Computed values

* orthorhombic calcium metagermanate perovskite: HISS calculated smallest valence-to-conduction band gap at the same k-point 4.918 eV
* LuScO<sub>3</sub> (lutetium scandate) (P6<sub>3</sub>/mmc): r2SCAN calculated smallest valence-to-conduction band gap at the same k-point 3.503 eV
* LaAgMo<sub>2</sub>O<sub>8</sub> (silver lanthanum molybdate) (I-4), +3% biaxial strain in the (001) plane: MGGAC calculated smallest valence-to-conduction band gap at the same k-point 2.883 eV
* ordered InSbS<sub>1.5</sub>Se<sub>1.5</sub> (R3m), -1% biaxial strain in the (0001) plane: HSE06+D3(BJ) calculated smallest valence-to-conduction band gap at the same k-point 1.353 eV, strain energy 1.827 meV atom⁻¹, average in-plane stress (tensile positive) -1.254 GPa
* strontium silver oxide SrAgO<sub>2</sub> (C2/m), +1.2% uniaxial strain along [001]: SOGGA11-X calculated smallest valence-to-conduction band gap at the same k-point 3.430 eV
* ordered CdSe<sub>0.5</sub>S<sub>0.5</sub> (Pmc2<sub>1</sub>): evGW0@r2SCAN calculated smallest valence-to-conduction band gap at the same k-point 1.905 eV, median energy of optical excitations 6.329 eV
* Al<sub>5</sub>AsInSb<sub>5</sub> (P3m1), +1.5% biaxial strain in the (11-20) plane: TM calculated smallest valence-to-conduction band gap at the same k-point 0.606 eV
* SnBr<sub>2</sub> (tin(II) bromide) (P4<sub>2</sub>/mnm): GW (G0W0@r2SCAN) calculated smallest valence-to-conduction band gap at the same k-point 2.664 eV [experiment: SnBr2 (Pnma): band gap 3.5 eV (single crystal, 300 K, optical absorption)]
* K<sub>2</sub>PbCl<sub>4</sub> (potassium tetrachloroplumbate(II)) (C2/m), on the lattice of Rb2PbCl4: HSE06 calculated smallest valence-to-conduction band gap at the same k-point 4.346 eV
* GeS<sub>2</sub> (germanium disulfide) (P2<sub>1</sub>/c): HSE06+D3 calculated smallest valence-to-conduction band gap at the same k-point 3.908 eV
* ordered Rb<sub>2</sub>Sr<sub>2</sub>As<sub>0.5</sub>P<sub>0.5</sub>Bi (I4mm): GW (G0W0@HSE06) calculated smallest valence-to-conduction band gap at the same k-point 1.402 eV
* sodium thallium sulfide NaTlS<sub>2</sub> (P-6m2), on the lattice of NaTlSe2: r2SCAN calculated smallest valence-to-conduction band gap at the same k-point 0.772 eV
* GaInS<sub>2</sub>Se (Cm), +0.75% biaxial strain in the (001) plane: HSE06 calculated smallest valence-to-conduction band gap at the same k-point 1.462 eV, strain energy 0.568 meV atom⁻¹, average in-plane stress (tensile positive) 0.468 GPa
* Ba<sub>5</sub>OSb<sub>2</sub>Te (P4/mmm): LDA calculated smallest valence-to-conduction band gap at the same k-point 0.436 eV
* C<sub>10</sub>H<sub>7</sub>N<sub>3</sub> (P-1): HSE06+D3 calculated smallest valence-to-conduction band gap at the same k-point 3.184 eV
* Ba<sub>3</sub>OSi (Imma), at 4.5 GPa: HSE06 calculated smallest valence-to-conduction band gap at the same k-point 0.253 eV